Simulation summary

The N_O defect in Al2SrGeO6 in C2/c (8f lattice site located at 0.14, 0.21, 0.7) was studied in r2SCAN with HSE06 band edges, where its ZPL of the conduction-band-to-defect transition (initial charge state 0) equals 2.86 eV, its structural relaxation energy after a defect of charge 0 captures an electron equals 1.42 eV, its mean phonon energy of the q → q − 1 electron-capture transition with q = 0 equals 63 meV, its classical barrier for electron capture by multiphonon emission at a center of charge 0 equals 0.36 eV, its emission peak energy for radiative electron capture in charge state 0 equals 1.43 eV and its free-to-bound emission linewidth at 300 K (electron capture in charge state 0) equals 0.77 eV. Ti8MnGa2 in Immm was studied in DFT-r2SCAN, where its magnitude of the Ga quadrupole coupling constant equals 9.87 MHz and its highest NQR transition frequency for Ga equals 5.46 MHz. Within PBE+D3, K2CeP2O8 in I4_1/amd is found to have an atomic volume of 16.2 Å³/atom. Experimentally, K2CeP2O8 (I41/amd) has a volume of 15.86 Å³/atom (diffraction). La2Rh3PtP4 in P-4m2 was studied in DFT-r2SCAN, where its ΔE_f equals -1.21 eV atom⁻¹. Na2CuV2O4F6·2H2O in P2_1/c was studied in r2SCAN+U, where its magnitude of the Cu quadrupole coupling constant equals 113 MHz, its highest NQR transition frequency for Cu equals 58.8 MHz, its electric field gradient V_zz at V equals -5.63 ×10²¹ V/m², its EFG asymmetry parameter η at the V site equals 0.45, its magnitude of the V quadrupole coupling constant equals 7.08 MHz and its highest NQR transition frequency for V equals 1.48 MHz. Au6PdCr in P4/mmm was studied in DFT-r2SCAN, where its elastic constant C11 equals 168 GPa, its elastic constant C12 equals 139 GPa, its elastic constant C13 equals 137 GPa, its elastic constant C33 equals 173 GPa, its elastic constant C44 equals 35.7 GPa and its elastic constant C66 equals 36.3 GPa. V3MgO9 in C2/c was studied in r2SCAN shifted to the HSE06 gap, where its long-wavelength limit of the optical refractive index n_∞ equals 2.67, its electronic dielectric constant equals 7.14, its real part of the complex refractive index at 589 nm equals 1.22, its Δn (long-wavelength limit) equals 1.441, its birefringence at 589 nm equals 1.512 and its energy at which direct absorption first reaches 1 per micrometre equals 1.17 eV. Within DFT-PBEsol, In in P4_132 is found to have an electronic density of states near the Fermi level (within about 0.4 eV) of 0.419 states/eV per atom. Within PBEsol+DMFT, PtCo2SiGe in Amm2 (at 6 gigapascals) is found to have a largest screened d-shell local moment in the paramagnetic phase of 0.387 μB, a highest instantaneous on-site magnetic moment of the d electrons of 1.431 μB and an effective mass enhancement of 1.654. Within r2SCAN+U, Mn2NiTl3F9 in P-3m1 is found to have a net magnetization of 0.00 μB/atom. Within r2SCAN + SOC, Ba6OSe3S2 in C2/m is found to have a VB spin splitting of 0.00 meV, a linear spin-splitting coefficient for holes of 0.00 eV Å, a spin splitting of the conduction band of 0.00 meV and a spin-splitting parameter α of the conduction band of 0.00 eV Å. Within rev-vdW-DF2, CdN6 in P21/c is found to have a ρ of 3.151 g cm⁻³, a mean NN distance of 1.328 Å, a lattice parameter a of 3.679 Å, a lattice parameter b of 16.75 Å, a lattice parameter c of 7.657 Å and a β (conventional cell) of 118.7 deg. As measured, CdN6 (Pbca) has a density of 3.24 g/cm³. Pd4MnMg2Sb in R-3m was studied in DFT-r2SCAN, where its manganese 3d density of states at the Fermi energy per eV per manganese atom equals 0.21, its palladium 4d density of states at the Fermi energy per eV per palladium atom equals 0.16, its antimony 5s density of states at the Fermi energy per eV per antimony atom equals 0.087 and its antimony 5p density of states at the Fermi energy per eV per antimony atom equals 0.36. The (11-20) surface of In3AlN4 in R-3m (6.4 Å film) was studied in DFT-r2SCAN, where its mean NN distance equals 2.080 Å, its height difference between the highest and lowest nuclei in the film equals 4.963 Å and its shortest interatomic contact equals 1.850 Å. anti-CdCl2-type Y2C was studied in r2SCAN+rVV10, where its sliding energy barrier equals 8.90 meV/Å² and its barrier height for layer gliding (at the higher-barrier gap where there are two) equals 8.90 meV/Å². Ti3Pb2O8 in C2/m was studied in r2SCAN+rVV10, where its exfoliation energy per unit area equals 34.7 meV/Å².